Hf3CoIrCuAl3 [P-6] was studied in r2SCAN, where its magnetisation equals 0.038 T and its spin polarisation at Fermi level equals 14 %.
Within r2SCAN, Ag1 Ca1 Sn2 [I4/mmm, #139] is found to have a mean Bader charge (Ca) of 1.34 e, a mean Bader charge (Ag) of -0.52 e and a mean Bader charge (Sn) of -0.41 e.
Ba1 Ir1 Rh1 Sn2 [I-4m2, #119] was studied in PBEsol+DMFT, where its largest lasting moment of a d shell in the paramagnet equals 0.041 μB, its largest instantaneous moment of a d shell equals 1.137 μB and its mass enhancement of the quasiparticles equals 1.044.
Within r2SCAN+rVV10, NaSbTe2 [R-3m] is found to have an energy of formation of -0.53 eV per atom.
Electron transport in P2 Rb2 S6 [Immm, #71] was studied in HSE06 with spin–orbit coupling, where its Seebeck coefficient at 600 K (doping 1e+18 per cm³) equals -655 μV/K, its Seebeck coefficient at 600 K (doping 1e+19 per cm³) equals -457 μV/K, its Seebeck coefficient at 600 K (doping 1e+20 per cm³) equals -262 μV/K and its Seebeck coefficient at 600 K (doping 1e+21 per cm³) equals -86 μV/K.
Ba3 La1 O4 [I4/mmm, #139] was studied in r2SCAN, where its electrons per atom (filled shells, Ba 5p) equals 5.8, its band centre from the Fermi level (filled shells, Ba 5p) equals -13.96 eV, its electrons per atom (filled shells, La 5d) equals 1.5, its band centre from the Fermi level (filled shells, La 5d) equals -3.63 eV, its electrons per atom (filled shells, La 4f) equals 0.2 and its band centre from the Fermi level (filled shells, La 4f) equals -3.93 eV.
B on Si's site next to interstitial Si in diamond cubic Si [Fd-3m] was studied in HSE06, where its transition level above valence band (+1/-1) equals 0.89 eV and its transition level below conduction band (+1/-1) equals 0.25 eV.
Cu3 Ni1 Y4 [P4/mmm, #123] was studied in r2SCAN, where its density equals 6.173 g/cm³, its mean distance to the nearest neighbour equals 2.967 Å, its lattice constant a equals 3.434 Å, its lattice constant c equals 13.80 Å and its mean distance from the Y site to its first shell of neighbours equals 3.100 Å.
Within r2SCAN+rVV10 shifted to the HSE06 gap, Cl8 H2 P1 Rb1 [P-1, #2] is found to have a refractive index at long wavelengths of 1.75, an electronic permittivity of 3.07, a refractive index at 589 nm of 1.78, a birefringence at long wavelengths of 0.060, a birefringence at 589 nm of 0.062 and a Abbe number of 32.
Ag2 Ca1 Pd4 [I4/mmm, #139] was studied in r2SCAN, where its volume equals 17.7 Å³ per atom.
As measured, unstrained Cu2HgGeS4 (I-42m) has a volume of 19.84 Å³/atom (diffraction). wurtzite-stannite Cu2HgGeS4 [Pmn2_1, #31] ((010)-plane biaxial strain: +2.25%) was studied in PBEsol, where its volume equals 20.1 Å³ per atom.
Within r2SCAN, the 193Ir Mössbauer spectrum of SrIrPtGa2 [P4/nmm] is found to have an isomer shift against Ir metal (Ir) of 1.01 mm/s.
Within r2SCAN+rVV10, Cu1 Rb1 S3 Te1 [P2_13, #198] is found to have an energy above competing phases of 29 meV/atom.
Within r2SCAN+rVV10 with HSE06 band edges, the point defect V_H in C21H14BrClN2 [P-1, #2] (2i site at (0.3, 0.9, 0.09), in equilibrium with the host's decomposition products) (remark: further charges may be stable) is found to have a formation energy with Fermi level in mid gap of 2.31 eV.
Within r2SCAN, Cd2 In2 Ir1 Li2 Pt1 [P-4m2, #115] is found to have a unscreened plasma energy of free electrons of 6.67 eV, a least unscreened plasma energy over polarisations of 6.56 eV, a lowest plasmon of 11.77 eV, a plasmonic quality −ε1/ε2 at 633 nm of 1.1, a sunlight absorbed by an opaque piece of 29 % and a daylight through a 10 nm film of 47 %.
Within r2SCAN, Fe5 Pd1 Rh4 [P4/mmm, #123] is found to have a density of 9.80 g/cm³.
Cl4 F2 Rb2 Th1 [C2/m, #12] was studied in HSE06, where its theoretical least direct gap equals 6.47 eV, its theoretical band gap with spin-orbit coupling equals 6.32 eV and its theoretical least direct gap with spin-orbit coupling equals 6.46 eV.
Within r2SCAN, plumboselite (Pb3O2(SeO3)) [Cmc2_1, #36] (remark: signs depend on the cell's orientation) is found to have a second-harmonic coefficient (d33) of 9.11 pm/V, a second-harmonic coefficient (d31) of 3.59 pm/V and a second-harmonic coefficient (d32) of 2.42 pm/V.
Within r2SCAN, Bi1 O5 Y2 [P2_1/c, #14] is found to have an electrons per atom (filled shells, Y 4d) of 1.1, a band centre from the Fermi level (filled shells, Y 4d) of -2.99 eV, an electrons per atom (filled shells, Bi 6s) of 1.4, a band centre from the Fermi level (filled shells, Bi 6s) of -8.83 eV, an electrons per atom (filled shells, Bi 6p) of 1.3 and a band centre from the Fermi level (filled shells, Bi 6p) of -4.36 eV.
Cl8 K2 Mn1 Tl1 [P-1, #2] was studied in r2SCAN+U+rVV10, where its energy of formation equals -1.46 eV per atom.
ScMnCo4Al2 [P4/mmm] was studied in r2SCAN, where its shear modulus equals 107 GPa and its Young's modulus equals 258 GPa.
RaLaAuS3 [Cmcm] was studied in HSE06, where its theoretical band gap equals 2.60 eV.
Al1 Se6 Y3 [Cmc2_1, #36] was studied in r2SCAN+rVV10 (remark: without LO-TO splitting), where its top optical phonon equals 390 cm⁻¹.
Ag3 F8 Mn1 [C222, #21] was studied in r2SCAN, where its mean spins with what they induce (Mn) equals 2 μB.